Sr₂NbO₄ (I4/mmm) by r²SCAN → optical absorption per unit volume of a small spherical particle in water between 400 and 700 nm 4.0 μm²/μm³, optical absorption per unit volume of a small spherical particle in water between 700 and 1350 nm 27 μm²/μm³
Sc₂Ag₂Cu₂CdIn (P4̄m2) by LDA → formation energy -0.32 eV atom⁻¹
NiAs-type nickel polonide by PBEsol + SOC → median phonon energy weighted by contribution to the resistivity at 77 K 11 meV
NbFe₂Rh₃ (P3̄m1) by r²SCAN → calculated density 10.18 g/cm^3, energy relative to the most stable decomposition products 81 meV/atom, atomization energy per atom 5.65 eV atom⁻¹, N(EF) 0.64 per eV per atom
SrMg₆In₂ (P4/mmm) by r²SCAN → In quadrupolar coupling constant CQ (absolute value) 92.9 MHz, highest pure quadrupole resonance frequency of indium 15.5 MHz
Ba₂SrSn₂O₇ (I4/mmm) by r²SCAN shifted to the HSE06 gap → lowest photon energy with direct absorption coefficient α_dir ≥ 1 μm⁻¹ 4.29 eV, calculated E_onset − Eg 0.48 eV, lowest photon energy with direct absorption coefficient α_dir ≥ 10 μm⁻¹ 4.96 eV, α at 589 nm (direct transitions only) 0.00 per μm, ideal solar cell efficiency η (thickness L = 0.5 μm, direct absorption) 0.0 %
BaCu (P6₃/mmc) by r²SCAN+rVV10 → bare plasma frequency ωpl 2.74 eV, rms Fermi velocity ⟨v_F²⟩^(1/2) 4.49 ×10⁵ m/s, resistivity–mean free path product (ρλ) 32.1 ×10⁻¹⁶ Ω m², minimum plasma energy ħω_p 2.52 eV, highest plasma frequency ωp in any direction 2.84 eV, electrical resistivity times electron mean free path (ρ·λ) for transport along the best axis 30.1 ×10⁻¹⁶ Ω m²
Li₄Au₂InSn (R3m) by r²SCAN → G 25 GPa, elastic modulus (E) 65 GPa
bronze-phase titanium dioxide, fluorine substituting for oxygen, site 4i at 0.13 0 0.5, in the growth that favours it most by r²SCAN with HSE06 band edges (remark: further charges may be stable) → defect formation energy at mid-gap -1.44 eV
hexagonal gallium(II) sulfide, phosphorus substituting for sulfur by r²SCAN+rVV10 with HSE06 band edges → zero-phonon line energy E_ZPL for capture of an electron by the defect with charge 0 1.87 eV, Franck–Condon relaxation energy on electron trapping by the 0 charge state 0.34 eV, average phonon energy for electron capture in charge state 0 25 meV, lower-bound estimate of the Huang–Rhys parameter S for electron trapping in charge state 0 13.6, classical activation energy for non-radiative electron capture by a centre of charge 0 1.76 eV, emission peak energy for radiative electron capture in charge state 0 1.54 eV
AgGaP₂Se₆ (P3̄1c), interstitial hydrogen atom by HSE06 → (+/-) transition level above the valence band 0.96 eV, (+/-) transition level below the conduction band 0.40 eV
Sr₂Au₃ (R3̄m) by r²SCAN → average atomic basin volume of strontium from Bader analysis 20.1 Å3, average atomic basin volume of gold from Bader analysis 33.7 Å3
CoIn₄ (Im3̄m) by r²SCAN → optical absorption per unit volume of a small spherical particle in water between 400 and 700 nm 14 μm²/μm³, optical absorption per unit volume of a small spherical particle in water between 700 and 1350 nm 6.2 μm²/μm³
lanthanum oxyiodide (P4/nmm) by r²SCAN+rVV10 → band-gap shift per unit pressure -77.0 meV/GPa, calculated V(dE_g/dV) 1.83 eV, calculated direct-gap volume deformation potential aV 1.83 eV, bulk modulus (K) 23.8 GPa
ZrBe₂ (P6/mmm) by r²SCAN → average net Bader charge per Zr atom 1.34 e
alpha-magnesium antimonide, scandium substituting for magnesium, site 1a at 0 0 0, in the growth that favours it most by r²SCAN+rVV10 with HSE06 band edges → defect formation energy at mid-gap 0.08 eV
CaCo₂As₂ (I4/mmm) by r²SCAN → bare plasma frequency ωpl 4.23 eV, rms Fermi velocity ⟨v_F²⟩^(1/2) 5.06 ×10⁵ m/s, resistivity–mean free path product (ρλ) 14.7 ×10⁻¹⁶ Ω m², minimum plasma energy ħω_p 3.92 eV, highest plasma frequency ωp in any direction 4.78 eV, electrical resistivity times electron mean free path (ρ·λ) for transport along the best axis 12.5 ×10⁻¹⁶ Ω m²; vs expt.: plasma energy 3.22 eV (single crystal, in the basal plane, 300 K, ab-plane reflectance)
thortveitite-type calcium pyroarsenate by HSE06 → calculated direct band gap 5.71 eV, calculated band gap including spin-orbit coupling 5.71 eV
Ca4SbAsO (I4mm) by r²SCAN → average atomic basin volume of calcium from Bader analysis 14.3 Å3, average atomic basin volume of antimony from Bader analysis 52.4 Å3, average atomic basin volume of arsenic from Bader analysis 44.4 Å3, average atomic basin volume of oxygen from Bader analysis 16.0 Å3
NbIr (P4/mmm) by GGA-PBEsol → minimum optical phonon frequency ω_min at the Γ point (imaginary modes negative) 150.6 cm⁻¹
monoclinic Ta₂Se₃(101̄) grown on orthorhombic Bi₂S₃(100) by r²SCAN+rVV10 → shortest distance across the interface 2.83 Å
cubic MgSe₂(100) covered by cubic ScPdSb(100) by r²SCAN+rVV10 with HSE06 band edges → VBO (ScPdSb relative to MgSe₂) 1.91 eV, CBO (ScPdSb relative to MgSe₂) -0.35 eV
Rb6Te2O9 (C2/c) by r²SCAN shifted to the HSE06 gap → refractive index for 589 nm light polarised at an angle of 9° to the a-axis 1.67, refractive index at 589 nm nearly normal to the ab plane 1.68, index of refraction for b-polarized light (589 nm) 1.69
1T-zirconium diselenide, electron carriers by r²SCAN + SOC (remark: The undoped crystal's own electrons and holes change the coefficient by 10 μV/K or more up to 10¹⁹ per cm³ at 600 K and up to 10¹⁹ at 900 K, and the second set's often at heavier doping and lower temperature too. Those values hang on the gap, and on giving electrons and holes the same relaxation time. r2SCAN usually makes a gap too narrow. HSE06 gives these bands a gap of 0.80 eV) → Seebeck coefficient at 900 K and a carrier concentration of 1e+18 cm⁻³ -34 μV K⁻¹, Seebeck coefficient at 900 K and a carrier concentration of 1e+19 cm⁻³ -209 μV K⁻¹, Seebeck coefficient at 900 K and a carrier concentration of 1e+20 cm⁻³ -330 μV K⁻¹, Seebeck coefficient at 900 K and a carrier concentration of 1e+21 cm⁻³ -161 μV K⁻¹
Ba₂CmSbO₆ (R3̄) by r²SCAN → volume per atom 15.7 Å3/atom
Hf2FePtSb2 (I-42d) by r²SCAN → shortest Fe–Sb bond length 2.61 Å, shortest Hf–Fe bond length 2.65 Å, shortest Hf–Pt bond length 2.72 Å
Ti₅Te (Cmmm), (100) face, 4.0 Å film by LDA (remark: doubtful: it includes the strain energy of another functional's geometry) → specific surface energy 1.70 J/m2
Sr4Mn3O8Cl2 (I4/mmm) by r²SCAN+U shifted to the HSE06 gap → RI at 589 nm (polarization ⊥ c) 2.36, refractive index n in the crystallographic c direction at λ = 589 nm 2.58
RbHg₂S₂Br (P2₁/m) by r²SCAN+rVV10 → average net Bader charge per Rb atom 0.83 e, average net Bader charge per Hg atom 0.55 e, average net Bader charge per S atom -0.58 e, average net Bader charge per Br atom -0.78 e
Ba2CaCuGa2F14 (C2/c) by r²SCAN → √⟨u²⟩ per Cartesian component for Ba at 0 K 0.039 Å, √⟨u²⟩ per Cartesian component for Ca at 0 K 0.048 Å, √⟨u²⟩ per Cartesian component for Cu at 0 K 0.043 Å, √⟨u²⟩ per Cartesian component for Ga at 0 K 0.039 Å, √⟨u²⟩ per Cartesian component for F at 0 K 0.065 Å
Pb4GeS5 (I4) by r²SCAN+rVV10 shifted to the HSE06 gap → calculated E_onset − Eg 0.06 eV, lowest photon energy with direct absorption coefficient α_dir ≥ 10 μm⁻¹ 1.94 eV, α at 589 nm (direct transitions only) 18 per μm, ideal solar cell efficiency η (thickness L = 0.5 μm, direct absorption) 29.1 %
LaY₇O₁₂ (C2/c), interstitial lanthanum by r²SCAN with HSE06 band edges → (3+/2+) triple donor level below the conduction band 1.18 eV, (2+/+) double donor level above the valence band 4.44 eV, (2+/+) double donor level below the conduction band 1.12 eV, (+/0) donor level above the valence band 4.88 eV, (+/0) donor level below the conduction band 0.69 eV